Calculated properties

Crystal, Space group, Case, experiment, Method, Remark, Result
tetragonal TaCoRu2, P4/mmm, -, -, DFT (r2SCAN), -, "abs. cross section per particle volume (small sphere in water, 400–700 nm) 8.4 μm²/μm³; abs. cross section per particle volume (small sphere in water, 700–1350 nm) 3.9 μm²/μm³"
orthorhombic Fe2O(PO4), Pnma, -, "Fe2O(PO4) (I41/amd): volume 11.08 Å³/atom (293 K, diffraction)", r²SCAN+U, -, cell volume per atom 11.2 Å³/atom
tetragonal Al2GeSe, I-42d, "S dopant on a Se site (SSe), 1 in 10", -, hybrid DFT (HSE06), doubtful: it includes the strain energy of another functional's geometry, energy of substitution -0.13 eV
tetragonal Mg2CuGaSe4, I-42m, +1.6% uniaxial strain along [110], -, DFT-PBEsol, -, E_strain 1.153 meV atom⁻¹; tension-positive uniaxial stress 0.965 GPa
cubic Sc2Sn3Br12, Ia-3d, In dopant on a Sn site (InSn), -, "the study of a defect (r²SCAN+rVV10, against HSE06's band edges)", -, formation energy of the dopant with the Fermi level at midgap 0.33 eV
Sn3AsTe2, C2/c, -, -, r²SCAN+rVV10, -, N(EF) including spin-orbit coupling 0.46 per eV per atom
orthorhombic LaCo5Ge3, Cmcm, -, -, DFT (r2SCAN), -, 5d-projected local density of states at the Fermi level per eV per lanthanum atom 0.30; 4f-projected local density of states at the Fermi level per eV per lanthanum atom 0.050; 3d-projected local density of states at the Fermi level per eV per cobalt atom 0.46; 4s-projected local density of states at the Fermi level per eV per germanium atom 0.021; 4p-projected local density of states at the Fermi level per eV per germanium atom 0.14
monoclinic BaCuN, C2/c, hole-type charge carriers, -, r²SCAN with spin–orbit coupling, "The undoped crystal's own electrons and holes change the coefficient by 10 μV/K or more up to 10²⁰ per cm³ at 300 K, up to 10²⁰ at 600 K and up to 10²¹ at 900 K, and the second set's often at heavier doping and lower temperature too. Those values, of which some even have their sign reversed, hang on the gap, and on giving electrons and holes the same relaxation time. r2SCAN can close a real gap. HSE06 gives these bands a gap of 0.55 eV", thermopower S with 1e+18 carriers/cm³ at 300 K -41 uV/K; thermopower S with 1e+19 carriers/cm³ at 300 K -13 uV/K; thermopower S with 1e+20 carriers/cm³ at 300 K 100 uV/K; thermopower S with 1e+21 carriers/cm³ at 300 K 55 uV/K
LaCdTl, P63/mmc, -, -, DFT (r2SCAN), -, net μ_spin (SOC) 0.20 μB per formula unit
tetragonal LaNiGe, I41md, -, -, DFT (r2SCAN), -, 450 nm reflectance 40 %; 550 nm reflectance 47 %; 633 nm reflectance 55 %; 650 nm reflectance 57 %
tetragonal Cs2PdCl4, P4/mmm, -, -, r²SCAN+rVV10, -, Pd–Cl nearest-neighbor distance 2.32 Å; Cs–Cl nearest-neighbor distance 3.50 Å
Cs2Ni2O3, C2/m, -, -, DFT (r2SCAN), -, ΔHf -1.08 eV/atom
monoclinic Sc2Mn3Si4, P21/c, -, -, DFT (r2SCAN), -, 3d-projected local density of states at the Fermi level per eV per scandium atom 0.61; 3d-projected local density of states at the Fermi level per eV per manganese atom 0.64; 3p-projected local density of states at the Fermi level per eV per silicon atom 0.16
orthorhombic Ca3Al2Si2, Immm, -, -, DFT (r2SCAN), -, EPC constant λ 0.25; share of the total EPC constant due to the three lowest-frequency phonon branches 25 %; SC transition temperature (Tc) 0.00 K; Tc (anisotropic) 0.00 K; renormalized Sommerfeld coefficient γ0(1 + λep) 4.9 mJ/(K² mol of formula units); spin-summed Fermi-level DOS 0.24 per eV per atom
W2Al, P-3m1, -, -, RPBE, −1.37 eV on another face, ΔE_N (RPBE) -1.77 eV
BaY2In3, P4/mmm, -, -, DFT (r2SCAN), -, width of the hyperbolic frequency range 0.00 eV; average interband ε₂ between 800 and 2500 nm 31
Sn(100)/MoN-terminated MoN(11−20) (δ-MoN structure) stack, -, -, -, r²SCAN+rVV10, -, ideal work of separation (W_sep) 2.20 J/m^2; metal–substrate work of adhesion Wa (not exceeding 2σ_metal) 1.19 J/m^2; wetting angle θ 0 °; equilibrium interface separation deq 2.05 Å
Fe8O9, P-1, -, -, hybrid DFT (HSE06), -, max. abs. magnetic moment per Fe atom (within atomic spheres) 4.00 Bohr magnetons; max. abs. magnetic moment per O atom (within atomic spheres) 0.17 Bohr magnetons
Pm-3m NbO(100) on Pm-3m Ti3InN(100), -, -, -, r²SCAN+rVV10, -, separation work 5.06 J/m^2; minimum distance across the interface d_min 2.14 Å; Φ(film) − Φ(substrate) -0.300 eV
rhombohedral ZrMnCo3Cu, R3m, -, -, DFT (LDA), doubtful: it includes the strain energy of another functional's geometry, ΔH_mix relative to ZrCo4Cu (F-43m) and ZrMn4Cu (F-43m) -6.777 meV atom⁻¹
tetragonal K2NaSbO4, I-4, -, -, DFT (r2SCAN), -, minimum optical phonon frequency ω_min at the Γ point (imaginary modes negative) 41.65 cm⁻¹
Li2SrBr4, C2/m, -, -, hybrid DFT (HSE06), -, calculated lowest direct bandgap 5.79 eV; calculated electronic band gap Eg with SOC included 5.69 eV
triclinic CaAuF6, P-1, -, -, DFT (r2SCAN), -, elastic constant C45 0.8 GPa; elastic constant C46 -3.2 GPa; elastic constant C56 -9.4 GPa
rock-salt SrSe, Fm-3m, "O on Se's site, in the growth that favours it most", -, r²SCAN+rVV10 with HSE06 band edges, -, formation energy with the Fermi level at midgap 1.38 eV